[r2SCAN+rVV10] Ga2Al3N5 (space group Imm2, #44): calculated energy gap = 3.34 eV; vs expt.: Ga2Al3N5 (alloy, P63mc): band gap 5.0 eV (film, 10 K, band-edge photoluminescence peak)
[DFT-HSE06] Be32TeSe31 (space group P-43m): calculated energy gap = 3.40 eV
[DFT-HSE06] scheelite-type potassium pertechnetate (space group I41/a, #88): calculated energy gap = 4.77 eV
[DFT-HSE06] Ag3TaO4 (space group C2/c, #15): calculated energy gap = 1.94 eV
[DFT-r2SCAN] CaCo2Ni3 (space group Cmmm, #65): calculated energy gap = 0.00 eV
[LDA+U] AgNi2AlO4 (space group I-42m): calculated energy gap = 0.00 eV
[DFT-HSE06] Na3Ca2TaO6 (space group Fddd), (001) surface, 14.6 Å film: calculated energy gap = 3.77 eV
[DD-PBE0] double perovskite Sr2AlTaO6 (space group Fm-3m), at 4 GPa: calculated energy gap = 5.77 eV
[DFT-r2SCAN] CoNi2Rh (space group I4/mmm): calculated energy gap = 0.00 eV
[DD-PBE0] gallium tantalate (space group C2/m, #12), using the InTaO4 cell parameters: calculated energy gap = 5.66 eV; vs expt.: unstrained GaTaO4 (P2/c): band gap 4.61 eV (powder, diffuse reflectance)
[DFT-HSE06] RbBa2P5O15 (space group Pc, #7): calculated energy gap = 7.12 eV
[DFT-r2SCAN] SrAgGa6 (space group P4/mmm, #123): calculated energy gap = 0.00 eV
[DFT-HSE06] Cs2CdZnF6 (space group Fm-3m, #225): calculated energy gap = 5.69 eV
[DFT-r2SCAN] In2Ti8N9 (space group R-3m, #166): calculated energy gap = 0.00 eV
[DFT-HSE06] Ag3SbS4 (space group Pmn21, #31): calculated energy gap = 1.19 eV
[DFT-r2SCAN] KNaSn2F6 (space group R3, #146): calculated energy gap = 4.40 eV